Computed values

r²SCAN run on Pd6Ag2Ge (P-62m) finished: computed E_gap = 0.0 eV
r²SCAN run on FeRh5Ga2 (I4/mmm, #139) finished: unscreened free-electron (Drude) plasma energy = 4.04 eV, −Re(ε)/Im(ε) at a wavelength of 633 nm = 0.21, solar absorptance of an opaque sample = 33 %, T_vis of a 10 nm film = 14 %, hyperbolic spectral bandwidth Δ(ħω) = 0.00 eV, average imaginary part of the interband relative permittivity (800–2500 nm) = 58
DFT-LDA run on CrN (Pnma, #62) (remark: doubtful: it includes the strain energy of another functional's geometry) finished: heat of formation = -0.9 eV/atom [measured: CrN (Fm-3m): formation enthalpy -120 kJ/mol, or -0.622 eV/atom]
HSE run on PtTh3Te2 (C2/m, #12) finished: computed E_gap = 0.0 eV
DD-RSH-CAM run on CdS (P63mc, #186), S-on-Cd antisite, site 2b at 1/3 2/3 0.25 finished: E(1-/2-) - E_VBM = 2.50 eV, E_CBM - E(1-/2-) = 0.28 eV
r²SCAN run on ZnTlInSnP4 (I-4, #82) finished: computed E_gap = 0.6 eV
HSE run on RuB (P-6m2), -1.6% uniaxial strain along [11-20] finished: computed E_gap = 0.0 eV
r2SCAN+DMFT at 600 K with a fixed double counting run on LiCa6Ni5N6 (P2/m), double counting: fixed, bands: r2scan, kelvin: 600 finished: magnetic-ion contribution to the states at the poorer edge of the DMFT gap (0 if there is no gap or a wide band sets it) = 0.00 %
r²SCAN run on Zr4PdAg (Cmmm, #65) finished: stiffness coefficient c11 = 159 GPa, stiffness coefficient c12 = 104 GPa, stiffness coefficient c13 = 92.3 GPa, stiffness coefficient c22 = 152 GPa, stiffness coefficient c23 = 103 GPa, stiffness coefficient c33 = 158 GPa
r2SCAN with HSE06 band edges run on ScSi/Si(111) interface, with segregated Mo (remark: this method failed its lab check) finished: Φ_Bn = 0.41 eV, Φ_Bp = 0.71 eV
HSE run on Ba2BiTaO6 (C2/m), -3% biaxial strain in the (010) plane (remark: doubtful: two programs disagree under PBEsol) finished: E_strained − E_unstrained = 24.89 meV atom⁻¹
r²SCAN run on La3ScO6 (Cmc21, #36) finished: clamped-ion dielectric permittivity ε(∞) = 4.11, ε_ionic = 13.7, refractive index n = 2.03, birefringence Δn = 0.021, below-gap reflectance = 0.115, clamped-ion polarisability = 19.8 Å³ per formula unit
r²SCAN run on BaPtGe3 (I4mm, #107) finished: ω_log (r2SCAN) = 14.2 meV, London magnetic penetration depth of the defect-free crystal from r2SCAN = 50 nm, r2SCAN superconducting coherence length in the clean limit = 2853 nm, twice the first moment of the Eliashberg function α²F(ω) in r2SCAN = 107 meV²
r2SCAN+rVV10 run on C4H4ClCuN2S (P-1, #2) finished: modulus of elasticity in shear = 9.0 GPa, tensile modulus = 23.5 GPa, Poisson ratio (ν) = 0.31, crystallographic density D_x = 2.30 g cm⁻³, bulk modulus under hydrostatic loading = 17.4 GPa, elastic anisotropy (universal index) = 2.0
PET-OMAD-S (machine-learned potential) run on YSc2Ga2N5 (R3m, #160) finished: heat of formation = -1.2 eV/atom
r²SCAN run on Sr2LaGaS5 (Pnma, #62) finished: net magnetic moment μ = 0.0 μ_B/atom
r²SCAN run on TaRu3Ge2 (P4/mmm, #123), +0.8% uniaxial strain along [001] finished: N(E) within ~0.2 eV of E_F = 0.576 states/eV per atom, σ (uniaxial, tension positive) = 1.707 GPa
r²SCAN run on Pd2SnBi (Pmmn, #59) finished: density of states at the Fermi level = 0.47 per eV per atom
r²SCAN run on PdCu3 (I4/mmm, #139) finished: average Pd Bader charge = -0.40 e, average Cu Bader charge = 0.13 e
r2SCAN+rVV10 run on Sr4Ga8Ge15 (I-42m, #121), (101) slab (remark: may be polar) finished: surface energy per unit area = 1.1 J/m²
HSE run on CeHBrCl (P-6m2, #187) finished: computed E_gap = 4.1 eV
r²SCAN run on KCuF4 (P21/c, #14) finished: n-type DOS effective mass = 14 m_e, N_c at 300 K = 1.3e+21 cm⁻³, E_CB2 − E_CB1 = 0.00 eV, effective mass of a hole (m*_h) = 2.4 m_e, hole DOS effective mass = 8.9 m_e, VB effective density of states at 300 K = 6.7e+20 cm⁻³
r2SCAN + spin-orbit coupling run on Mn2P3 (C2/m, #12) finished: MAE per unit volume = 0.19 MJ/m³, magnetocrystalline energy = 0.041 meV per magnetic atom
r²SCAN run on Gd2O3 (R-3c, #167) finished: O NQCC (absolute value) = 0.519 MHz, highest-frequency O NQR line = 0.151 MHz
r2SCAN with HSE06 band edges run on a-ZrO2/crystalline WZrC2 interface, with 4.5 O/nm² at the interface (remark: a learned potential made the glass; doubtful) finished: Φ_Bp = 3.958 eV
r²SCAN run on Na2ZnB6O11 (C2/c, #15) finished: static dielectric constant = 7
r²SCAN run on GaZr2NS2 (P-3m1, #164) finished: modulus of elasticity in shear = 49 GPa, tensile modulus = 122 GPa
HSE run on PaTl3Po4 (Cmmm, #65) finished: computed E_gap = 0.6 eV
GGA-PBEsol run on ScNi (Pm-3m, #221) finished: heat of formation = -0.5 eV/atom [measured: formation enthalpy -89.4 kJ/mol (powder, direct synthesis calorimetry)]
r2SCAN+rVV10 run on amorphous Al63Si32B5 oxynitride with 33% N (remark: a learned potential made the glass) finished: mass density ρ_m = 2.97 g cm⁻³
HSE06 + spin-orbit coupling run on BiSiTe3 (R-3, #148), free holes finished: maximum PF/τ at 300 K = 5.0 ×10¹⁰ W/(m K² s), maximum PF/τ at 600 K = 16 ×10¹⁰ W/(m K² s), maximum PF/τ at 900 K = 27 ×10¹⁰ W/(m K² s)
r²SCAN run on HfNiBi (F-43m, #216), +3% biaxial strain in the (110) plane, other dimensions held finished: lowest zone-center optical phonon frequency (negative if imaginary) = 113.3 cm^-1